First-principles data

HSE06 predicts that La3Sc2Ga3O12 garnet has a calculated smallest direct gap of 5.04 eV, a calculated band gap with SOC of 5.01 eV, a mass density of 5.68 g/cm³ and an E_compound − E_competing phases of -46 meV per atom.
r²SCAN predicts that Ba2TmReO6 in Fm-3m (remark: 4f moments left out) has a fractional change in magnetic moment per fractional change in volume of 0.07 and a bulk modulus (K) of 161 GPa.
r²SCAN+U+rVV10 predicts that CsCrSnCl6 in P312 has an electron DOS effective mass of 11 m_0, a NC (300 K) of 8.8e+20 cm^-3, a spacing of the two lowest conduction bands in the spin channel of the CBM of 0.01 eV, a m*_DOS,h of 20 m_0, a 300 K effective density of valence-band states NV of 2.2e+21 cm^-3 and a splitting between the top valence band and the next same-spin band of 0.06 eV.
r²SCAN+rVV10 predicts that Sn(100) on HfSiO4(101) (zircon structure) (remark: this method failed a lab check: a work of adhesion's change between two substrates) has an ideal work of separation (W_sep) of 0.740 J/m2, an interfacial work of adhesion (bounded above by 2γ of the metal) of 0.744 J/m2 and a wetting angle θ of 75.4 °.
r²SCAN predicts that CaGe3S4 in #63 has a number of 4s electrons per germanium atom in filled states of 1.9, a germanium 4s band centre (filled states only, valence band top at zero) of -7.07 eV, a number of 4p electrons per germanium atom in filled states of 1.9, a number of 3p electrons per sulfur atom in filled states of 4.7 and a sulfur 3p band centre (filled states only, valence band top at zero) of -3.55 eV.
HSE06 + SOC predicts that BeAs2 in #15 has an intrinsic thermopower at 600 K of 32 μV/K and an intrinsic thermopower at 900 K of 16 μV/K.
r²SCAN predicts that MgZn3O4 in #31 has a Mg-site Vzz of 0.30 ×10²¹ V/m², an electric field gradient asymmetry η at the magnesium nucleus of 0.16, a magnitude of CQ(Mg) of 1.42 MHz and a highest nuclear quadrupole resonance frequency of magnesium of 0.425 MHz.
HSE06 gives V2O5 in #12 a calculated smallest direct gap of 4.14 eV, a mass density of 3.01 g/cm³ and an E_compound − E_competing phases of 39 meV per atom. Experimentally, V2O5 (Pmmn) has a smallest direct gap of 2.3 eV (powder, diffuse reflectance). Experimentally, V2O5 (orthorhombic, Pmmn) has a density of 3.35 g/cm³.
r²SCAN gives La4Y3Mg in #123 a ħω_p of 2.70 eV, a Fermi-surface rms average of vF of 3.21 ×10⁵ m/s, a bulk resistivity × electron mean free path of 23.4 ×10⁻¹⁶ Ω m², a minimum plasma frequency of 1.26 eV, a max. plasma freq. of 3.19 eV and a ρ0λ along the best axis of 16.9 ×10⁻¹⁶ Ω m².
r²SCAN+rVV10 predicts that ZrTe2 in #166 has a N(EF) of 0.19 per eV per atom.
HSE06 predicts that ScRhAu2 in #123 (-1.5% uniaxial strain along [110]) has a lowest optical phonon frequency at Γ (imaginary shown as negative) of 93.04 cm⁻¹.
r²SCAN gives Ni4PtAl in C2/m a magnetization of 0.38 T and a P(EF) of -66 %.
r²SCAN predicts that Ga2AlN3 in #186 has a lowest optical phonon frequency at Γ (imaginary shown as negative) of 82.92 cm⁻¹, a Tr(κL)/3 at 300 K of 159.8 W/m-K, a 300 K lattice thermal conductivity (LTC) transverse to the c axis of 186.6 W/m-K, a c-axis κ_lat at 300 K of 106.2 W/m-K and an average lattice thermal conductivity of the isotopically pure crystal at 300 K of 175.0 W/m-K.
r²SCAN predicts that Sr2HFCl2 in P-4m2 has a formation enthalpy of -2.71 eV/atom.
PBEsol+DMFT predicts that Zr2PdSi2 in Immm (at 6 GPa) has a calculated band gap of 0.00 eV.
PBEsol predicts that Ba5Bi2OSe in #123 (on the lattice of Ba5Bi2OTe) has a bulk modulus of 31 GPa.
HSE06 gives Sr2CuIn3 in #8 (on the lattice of Sr2AuIn3) a calculated band gap of 0.00 eV.
r²SCAN gives B2 NiMn in Pm-3m (+1.6% uniaxial strain along [110], other dimensions held) a lowest optical phonon frequency at Γ (imaginary shown as negative) of 247.5 cm⁻¹.
r²SCAN with HSE06 band edges gives Mg on Ge's site in Mg2GeS4 in Pnma (in the growth that favours it most) (remark: further charges may be stable) a formation energy with the Fermi level at midgap of 1.71 eV.
PET-OMat-S (machine-learned potential) gives Ir_Ru in B20 RuGe in #198 (1 in 16) a ΔE_sub of 0.03 eV.
r²SCAN predicts that V as a dilute alloying solute in NbGe2 in #180 (remark: it replaces Nb; with a chemical potential of -0.99 eV for the replaced atom) has a heat of solution with respect to the pure elemental solute of -0.25 eV.
r²SCAN gives Mo3Rh2Pt2 in #2 a small-sphere absorption in water over the 400–700 nm range of 7.5 μm²/μm³ and a small-sphere absorption in water over the 700–1350 nm range of 2.6 μm²/μm³.
DD-RSH-CAM gives Na4CuI5 in #71 a calculated direct gap Eg,dir of 4.815 eV.
r²SCAN gives CsKC2 in #62 an energy spacing of the two uppermost valence bands of 0.00 eV.
r²SCAN+U predicts that CuRhAsO6 in #9 (remark: Some of its fitted couplings may be false, so none of these values can be relied on) has a site-averaged Cu spin moment (incl. induced contributions) of 1.6 Bohr magnetons and a site-averaged Rh spin moment (incl. induced contributions) of 1.4 Bohr magnetons.
PBEsol gives Ba2FeIr4Ge3 in #115 a magnetic moment of 0.35 μ_B/atom.
r²SCAN predicts that La3Mg2RuO9 in #14 has a calculated band gap of 1.48 eV.
r²SCAN shifted to the HSE06 gap gives CsRb2F3 in #71 a refractive index in the long-wavelength limit of 1.47, an ion-clamped dielectric constant of 2.15, a n(589 nm) of 1.48, a long-wavelength Δn of 0.001, a birefringence (λ = 589 nm) of 0.001 and an Abbe number (νd) of 84.
vdW-DF-cx predicts that rock salt HfN has a formation enthalpy of -1.93 eV/atom. Experimentally, HfN (Fm-3m) has a formation enthalpy of -374 kJ/mol (298 K).
r²SCAN + SOC predicts that CrSnGeO6 in P42nm has a net spin magnetization of 0.25 T.
HISS predicts that the (110) surface of NbIr8 in I4/mmm (11.6 Å film) has an E_vac − EF of 5.26 eV.
r²SCAN predicts that KAg4F7 in #8 has a hole eff. mass (24° from [101]) of 4.8 m_0, a hole eff. mass (4° from [10−1]) of 7.2 m_0 and a hole mass along the b-axis of 15 m_0.